First-principles data

We ran r2SCAN on MnFePt2 (space group Cmmm, no. 65) and found that its field gradient Vzz (Mn) is -2.58 ×10²¹ V/m², its field gradient's asymmetry (Mn) is 0.02, its quadrupole coupling size (Mn) is 20.6 MHz, its highest NQR line (Mn) is 6.17 MHz and its field gradient Vzz (Fe) is -0.57 ×10²¹ V/m².

When Sr3Al2SbO9 (space group P-3m1, no. 164) is calculated with r2SCAN, the quadrupole coupling size (Sb) is 8.17 MHz and the highest NQR line (Sb) is 2.45 MHz.

When Zn2Al2O5 (space group R3m, no. 160) is calculated with r2SCAN, the energy of formation is -2.5 eV/atom.

We ran r2SCAN on Mg6NiPd5 (space group Cmmm, no. 65) and found that its plasma frequency is 6.36 eV, its rms Fermi velocity is 8.45 ×10⁵ m/s, its resistivity times mean free path is 11.8 ×10⁻¹⁶ Ω m², its lowest plasma frequency is 5.66 eV, its highest plasma frequency is 7.48 eV and its resistivity times mean free path along best axis is 9.21 ×10⁻¹⁶ Ω m².

We ran r²SCAN with HSE06 band edges on a ScRu contact on O-terminated diamond(001) (remark: this method failed its lab check) and found that its electron barrier is 3.96 eV and its hole barrier is 1.34 eV.

We ran PBEsol on Ge3S2Se (space group C2/c, no. 15) and found that its lowest optical phonon at the zone centre (negative if imaginary) is -91.50 cm⁻¹.

When cattierite (CoS2) is calculated with r²SCAN, at 300 K with vibrations, the volume is 14 Å³/atom. As measured, it has a volume of 14.16 Å³/atom (295 K, diffraction).

When TiTa2Ge2 (space group P4/mbm, no. 127) is calculated with r2SCAN, the resistivity times mean free path along worst axis is 36.3 ×10⁻¹⁶ Ω m².

We ran r²SCAN with HSE06 band edges on a Cl dopant on an O site in wolframite-type MgMoO4 (space group P2/c, no. 13) (Wyckoff position 4g (0.28, 0.39, 0.06), chemical potential limit giving the lowest defect formation energy) (remark: further charges may be stable) and found that its formation energy with Fermi level in mid gap is 0.65 eV.

When Cu6GeWSe8 (space group F-43m) is calculated with BEEF-vdW (remark: doubtful: it includes the strain energy of another functional's geometry), the energy of formation is -0.3 eV/atom.

We ran r2SCAN on La2CuGa (space group Fm-3m, no. 225) and found that its elastic constant (C11) is 74.1 GPa, its elastic constant (C12) is 43.4 GPa and its elastic constant (C44) is 22.1 GPa.

When Hf2TiInN (space group P4/mmm, no. 123) is calculated with r2SCAN, the reflectance (450 nm) is 53 %, the reflectance (550 nm) is 48 %, the reflectance (633 nm) is 45 % and the reflectance (650 nm) is 47 %.

When a Mg dopant on a Li site in LiGaSi2O6 (space group C2/c, no. 15) is calculated with r²SCAN with HSE06 band edges (remark: The perfect crystal gains by a distortion that a defect or a carrier set off in another calculation, so it is probably unstable at 0 K, and these numbers are for the undistorted form), the unpaired electrons (charge +1) is 0.00, the unpaired electrons (charge 0) is 1 and the unpaired electrons (charge -1) is 0.00.

We ran GW (G0W0 from HSE06) on cinnabar (HgS) (space group P3221) (+1.5% uniaxial strain along [0001], other dimensions held) and found that its calculated smallest direct gap is 2.741 eV. Measurements on unstrained HgS (red HgS, P3121) find a band gap of 2.1 eV.

We ran r2SCAN on Rh2Al5 (space group P63/mmc) and found that its bulk modulus is 142 GPa.

We ran LAK on PdCd (space group Pm-3m, no. 221) and found that its density of states within about 0.2 eV of the Fermi level is 0.406 states/eV per atom.